crystal; symmetry; case; theory; remark; result; measured
TeSe₂O₆; R3; -; r2SCAN+rVV10; -; "hull distance 113 meV per atom; atomization energy per atom 3.55 eV atom⁻¹; crystal density 4.58 g/cm^3; formation energy with SOC -0.761 eV atom⁻¹"; -
Ca₂RhGa₁₂ intermetallic; P4/mmm; -; r²SCAN; -; "color coordinate L* 82; CIELAB a* (+ red, − green) -3; b* -1; chroma C* 3"; -
K₂NaVS₄ (potassium sodium vanadium sulfide); Pmn2₁; -; r2SCAN+rVV10; -; calculated E_gap 1.67 eV; -
HgZn₂Te₃ (mercury zinc telluride); Cc; tellurium self-interstitial; HSE06; -; "E(2+/+) - E_VBM 0.14 eV; E_CBM - E(2+/+) 1.30 eV; E(+/0) - E_VBM 0.24 eV; E_CBM - E(+/0) 1.19 eV"; -
VWMo₄ intermetallic; Cmmm; -; r²SCAN; -; Fermi-level density of states 0.46 per eV per atom; -
Ag₂CdSiS₄; Pmn2₁; tungsten dopant on a cadmium site, 1 out of 4; PBEsol; -; substitution energy 3.82 eV; -
Mo₂Co intermetallic; I4/mcm; -; BLYP; -; DOS within ~0.2 eV of EF 1.110 states/eV per atom; -
Ba2LaTeO6; I4/m; -; r²SCAN; -; "nearest-neighbour Te–O distance 2.07 Å; nearest-neighbour La–O distance 2.35 Å; nearest-neighbour Ba–O distance 2.80 Å"; -
BaBe₂N₂ (barium beryllium nitride); I4/mcm; -; r2SCAN+rVV10; -; "crystal density 4.57 g/cm^3; ΔE vs. competing phases -108 meV per atom; atomization energy per atom 5.11 eV atom⁻¹"; -
HfAu₄In intermetallic; C2/m; -; r²SCAN; -; "modulus of rigidity 40.6 GPa; Young's modulus (Y) 111 GPa; ν 0.36; crystal density 16 g/cm^3; bulk modulus B 128 GPa; A^U 1.8"; -
AcZnSnH (actinium zinc tin hydride); P3m1; -; r²SCAN; -; "average Ac Bader charge 1.76 e; average Zn Bader charge -0.02 e; average Sn Bader charge -1.14 e; average H Bader charge -0.60 e"; -
CoNiPt2; P-6m2; -; MACE-MPA-0 (machine-learned potential); -; "arithmetic mean of the Voigt and Reuss shear moduli 80.14 GPa; VRH Young's modulus 214.2 GPa; elastic constant C11 361.4 GPa; elastic constant C12 186.7 GPa; elastic constant C13 141.6 GPa; elastic constant C33 318.5 GPa"; -
1T-platinum disulfide; -; temp. 300 K; r2SCAN+rVV10; -; "lattice thermal conductivity κL 86 W/mK; phonon thermal conductivity of the isotopically pure crystal 88 W/mK; lattice contribution to the thermal conductivity with 100 nm grains 29 W/mK; lattice contribution to the thermal diffusivity 44 mm²/s; CV 1.94 MJ/(m³ K); heat-capacity-weighted mean anharmonic linewidth relative to frequency (%) 0.27"; PtS2 (P-3m1): thermal conductivity 85.6 W/(m K) (film, 4 nm, in the basal plane, 295 K, optothermal Raman)
luzonite-type In₀.₂₅Ga₀.₇₅P; -; gallium-on-indium antisite defect, defect formation energy minimized over growth conditions; r2SCAN with HSE06 band edges; Its formation energy is below zero at every Fermi level, so either the crystal takes up this defect in bulk, or a competing phase that would limit it isn't listed; defect formation enthalpy with the Fermi energy at midgap -0.18 eV; -
zinc oxide; I4cm; magnesium dopant on a zinc site, 1 out of 16; DD-r2SCANH; -; "calculated largest eigenvalue gap in the neighborhood of the Fermi level 3.776 eV; calculated HOMO-LUMO gap 3.776 eV"; undoped ZnO (phase not stated): band gap 3.37 eV (bulk literature value)
SrYZn intermetallic; I4/mmm; -; PET-OMAD-S (machine-learned potential); -; formation energy per atom -0.11 eV atom⁻¹; -
Eu2MgSi2O7; P-421m; at 300 K; r²SCAN; -; "median mean free path (MFP) of heat-conducting phonons 26 nm; median group velocity of heat-carrying phonons 2.6 km/s; median τ of heat-carrying phonons 9.8 ps"; -
zinc-blende GaP; F-43m; N on P's site next to Te on P's site; r²SCAN; -; complex binding energy (N_P⁰ + Te_P⁺ ⇌ (N_P–Te_P)⁺, energy released on pairing) 0.08 eV; -
W₃SnS₆Se₂; P3m1; -; r2SCAN+D3(BJ); without LO-TO splitting; highest-frequency Γ mode without LO–TO splitting 419 cm-1; -
monoclinic calcium carbide-III; -; -; HSE06; -; calculated minimum direct energy gap 4.11 eV; -
ErS2; P4/nmm; -; r2SCAN + SOC; The undoped crystal's own electrons and holes change the coefficient by 10 μV/K or more up to 10²⁰ per cm³ at 300 K, up to 10²¹ at 600 K and up to 10²¹ at 900 K, and the second set's often at heavier doping and lower temperature too. Those values hang on the overlap, and on giving electrons and holes the same relaxation time. r2SCAN can close a real gap; "undoped electrical conductivity over relaxation time along the a axis at 300 K 940 ×10¹⁸ per Ω m s; undoped electrical conductivity over relaxation time along the a axis at 600 K 940 ×10¹⁸ per Ω m s; undoped electrical conductivity over relaxation time along the a axis at 900 K 940 ×10¹⁸ per Ω m s; intrinsic electrical conductivity in the c direction divided by the relaxation time at 300 K 1.9 ×10¹⁸ per Ω m s; intrinsic electrical conductivity in the c direction divided by the relaxation time at 600 K 1.9 ×10¹⁸ per Ω m s; intrinsic electrical conductivity in the c direction divided by the relaxation time at 900 K 2.0 ×10¹⁸ per Ω m s"; -
NaCa₄AgSn₂ intermetallic; R3̄m; -; r²SCAN; -; calculated Eg (with SOC) 0.00 eV; -
ZrIn intermetallic; P4/mmm; -; r²SCAN; -; "electron–phonon coupling constant times mean square phonon energy (r2SCAN, including any spin–orbit correction) 91 meV²; ω_log (r2SCAN, with any SOC correction) 14.2 meV; clean-limit depairing current density 0.00 MA/cm²"; -
Ag₅(AsO₄)Se; P4/nmm; -; r²SCAN; -; "ratio of bulk modulus to shear modulus 3.22; speed of sound (longitudinal) 3.62 km/s; transverse acoustic velocity 1.69 km/s; Debye velocity 1.91 km/s; Debye temperature (ΘD) 224 K; minimum lattice contribution to the thermal conductivity 0.61 W/mK"; -
Ca₃AgAl₃Sn₂ intermetallic; P6̄2m; -; r²SCAN; -; "hyperbolic spectral bandwidth Δ(ħω) 0.00 eV; average interband ε₂ between 800 and 2500 nm 30"; -
SrWN₃ (strontium tungsten nitride); C2/m; temp. 300 K; r²SCAN; -; "upper cut-off frequency enclosing 50% of the integrated spectral thermal conductivity κ(ω) 60 cm-1; upper cut-off frequency enclosing 90% of the integrated spectral thermal conductivity κ(ω) 152 cm-1"; -
Cs₂AcScSe₄ (cesium actinium scandium selenide); P2/m; -; r2SCAN + SOC; -; "valence-band ΔSO 0.35 eV; spin splitting of the valence band 0.00 meV; linear spin-splitting coefficient for holes 0.00 eV Å; magnitude of the conduction-band spin splitting 0.00 meV; conduction-band spin-splitting coefficient α 0.00 eV Å"; -
CrSnMoO₆ (chromium tin molybdenum oxide); P4₂nm; -; r2SCAN+U and HSE06; -; highest LO frequency of the IR-active modes 785 cm-1; -
Ba₂MnP₂ (barium manganese phosphide); Ibam; -; r2SCAN+rVV10; -; bulk modulus K 45 GPa; -
La₆Mg₂₃N (lanthanum magnesium nitride); Fm3̄m; -; r²SCAN; -; "C11 65.6 GPa; C12 29.3 GPa; C44 33.2 GPa"; -
Hf₂Au₃ intermetallic; I4/mmm; -; r²SCAN; -; "average Hf Bader charge 1.77 e; average Au Bader charge -1.18 e"; -
Tl₄SBrF; P2₁/m; -; r2SCAN+rVV10; -; formation energy per atom -0.95 eV atom⁻¹; -